With r2SCAN meta-GGA, we obtain for Ca5Pd4In in P4/mmm, tetragonal an energy above hull of 63 meV/atom, a cohesive energy of 3.55 eV/atom, a states at Fermi level of 0.41 per eV per atom, an unenhanced Sommerfeld coefficient of 9.6 mJ/(mol K²) and a density of 5.40 g/cm³.
Calculations on Se38Sb35Te27 glass with r²SCAN+rVV10 (remark: a learned potential made the glass) yield a vibrational entropy at 300 K of 5.71 k_B per atom and a zero-point energy of 19.5 meV/atom.
Calculations on LaPdAl in Pnma, orthorhombic with PBEsol+DMFT yield an electronic heat capacity coefficient γ of 2.598 mJ/(mol K²).
With r2SCAN meta-GGA, we obtain for TiMoP2 in Imm2, orthorhombic an energy above hull of 31 meV/atom, a cohesive energy of 5.25 eV/atom, a states at Fermi level of 0.12 per eV per atom, an unenhanced Sommerfeld coefficient of 1.08 mJ/(mol K²) and a density of 5.80 g/cm³.
Calculations on Sr6ScAl(BO3)6 in R-3 with r2SCAN meta-GGA yield a vibrational entropy (50 K) of 32 J/(mol K), a vibrational entropy (100 K) of 134 J/(mol K), a vibrational entropy (200 K) of 358 J/(mol K), a vibrational entropy (298 K) of 550 J/(mol K), a vibrational entropy (600 K) of 979 J/(mol K) and a vibrational entropy (1000 K) of 1347 J/(mol K).
As measured, InTe (I4/mcm) has a heat capacity of 50.68 J/(mol K) (298.15 K, adiabatic calorimetry) and a standard entropy of 105.7 J/(mol K) (298 K). With DFT (PBEsol), we obtain for NaCl-type InTe a mean linear thermal expansion coefficient at 300 K of 20.50 10⁻⁶/K, a mean Grüneisen parameter at 300 K of 2.165, a heat capacity at constant pressure at 300 K of 51.70 J/(mol K) and an entropy at 298.15 K of 98.38 J/(mol K).
Calculations on Ti7Bi2 in P-62m with r2SCAN meta-GGA yield an energy above hull of 90 meV/atom, a cohesive energy of 4.23 eV/atom, a states at Fermi level of 0.76 per eV per atom, an unenhanced Sommerfeld coefficient of 16.11 mJ/(mol K²), a density of 7.18 g/cm³ and a formation energy with spin-orbit coupling of -0.057 eV/atom.
With PBEsol+DMFT, we obtain for WVS4 in Cm, monoclinic (on the lattice of WMoS4) an electronic heat capacity coefficient γ of 8.010 mJ/(mol K²).
Calculations on V6CoRh5 in Immm, orthorhombic with r2SCAN meta-GGA yield an energy above hull of 54 meV/atom, a cohesive energy of 5.34 eV/atom, a states at Fermi level of 0.94 per eV per atom, an unenhanced Sommerfeld coefficient of 26.6 mJ/(mol K²) and a density of 9.19 g/cm³.
With r²SCAN, harmonic, at constant volume, we obtain for YMgIn in P-62m a harmonic heat capacity at 298 K by r2SCAN of 71.4 J/(mol K).
Calculations on CaIn in I4/mmm, tetragonal with r2SCAN meta-GGA yield an energy above hull of 0.0 meV/atom, a cohesive energy of 2.83 eV/atom, a states at Fermi level of 0.39 per eV per atom, an unenhanced Sommerfeld coefficient of 1.86 mJ/(mol K²) and a density of 4.55 g/cm³.
With r²SCAN, harmonic, we obtain for MgZrN2 in P3m1, trigonal a ratio of the lowest phonon gap's upper edge to its lower (1 if there is no gap) by r2SCAN of 1.14, a zero-point energy by r2SCAN of 70.7 meV per atom and a vibrational entropy at 298 K by r2SCAN of 66.0 J/(mol K).
Experimentally, MgMoO4 (C2/m) has a heat capacity of 111.17 J/(mol K) (298 K) and a standard entropy of 118.9 J/(mol K) (298 K). Calculations on MgMoO4 in Cmcm, orthorhombic with PET-OMAD-S (machine-learned potential) yield a lowest optical phonon at the zone centre (negative if imaginary) of 101.0 cm⁻¹, a mean linear thermal expansion coefficient at 300 K of 13.14 10⁻⁶/K, a mean Grüneisen parameter at 300 K of 0.908, a heat capacity at constant pressure at 300 K of 111.60 J/(mol K) and an entropy at 298.15 K of 112.92 J/(mol K).
With r²SCAN+U+rVV10, we obtain for Cu2AsF6 in C2/c an energy above hull of 144 meV/atom, a states at Fermi level of 0.24 per eV per atom, an unenhanced Sommerfeld coefficient of 5.04 mJ/(mol K²) and a density of 4.41 g/cm³.
Calculations on MnFe4Al3 in P4/mmm, tetragonal with PBEsol+DMFT yield an electronic heat capacity coefficient γ of 68.560 mJ/(mol K²).
Calculations on K3PbNp3S8 in R-3m, rhombohedral with r²SCAN+rVV10 yield an energy above hull of 38 meV/atom, a cohesive energy of 4.68 eV/atom, a states at Fermi level of 0.29 per eV per atom, an unenhanced Sommerfeld coefficient of 10.3 mJ/(mol K²), a density of 5.10 g/cm³ and a formation energy with spin-orbit coupling of -1.634 eV/atom.
With r2SCAN meta-GGA, we obtain for Ti3TaC2N2 in R-3m an energy above hull of 20 meV/atom, a cohesive energy of 7.26 eV/atom, a states at Fermi level of 0.35 per eV per atom, an unenhanced Sommerfeld coefficient of 6.64 mJ/(mol K²), a density of 7.76 g/cm³ and a formation energy with spin-orbit coupling of -1.407 eV/atom.
With r²SCAN+rVV10, we obtain for Hf₂₁.₆La₁₇O₄₆.₆N₁₄.₇ glass (remark: a learned potential made the glass) a vibrational entropy at 300 K of 2.83 k_B per atom and a zero-point energy of 59.1 meV/atom.
Calculations on Y3SiN in Cmcm with r2SCAN meta-GGA yield an energy above hull of 81 meV/atom, a cohesive energy of 5.48 eV/atom, a states at Fermi level of 0.52 per eV per atom, an unenhanced Sommerfeld coefficient of 6.10 mJ/(mol K²) and a density of 4.91 g/cm³.
With PBEsol+DMFT, we obtain for TaNb2W3 in P4/mmm an electronic heat capacity coefficient γ of 9.378 mJ/(mol K²).
Calculations on Ba3AsAt2 in C2/m with r²SCAN+rVV10 yield an energy above hull of 0.0 meV/atom, a states at Fermi level of 0.48 per eV per atom, an unenhanced Sommerfeld coefficient of 6.78 mJ/(mol K²), a density of 5.86 g/cm³ and a formation energy with spin-orbit coupling of -1.495 eV/atom.
Calculations on SnIr3Te5 in P2/m with r2SCAN meta-GGA yield an energy above hull of 12 meV/atom, a cohesive energy of 4.35 eV/atom, a states at Fermi level of 0.40 per eV per atom, an unenhanced Sommerfeld coefficient of 8.46 mJ/(mol K²), a density of 10.36 g/cm³ and a formation energy with spin-orbit coupling of -0.333 eV/atom.
With r2SCAN meta-GGA, we obtain for Ni3IrGa4 in I4/mmm an energy above hull of 68 meV/atom, a cohesive energy of 4.42 eV/atom, a states at Fermi level of 0.42 per eV per atom, an unenhanced Sommerfeld coefficient of 7.84 mJ/(mol K²), a density of 10.72 g/cm³ and a formation energy with spin-orbit coupling of -0.355 eV/atom.
With r²SCAN+U, we obtain for SrCeI4 in C2/c, monoclinic a vibrational entropy (50 K) of 69.0 J/(mol K), a vibrational entropy (100 K) of 151.8 J/(mol K), a vibrational entropy (200 K) of 249.0 J/(mol K), a vibrational entropy (298 K) of 307.8 J/(mol K), a vibrational entropy (600 K) of 411.6 J/(mol K) and a vibrational entropy (1000 K) of 487.8 J/(mol K).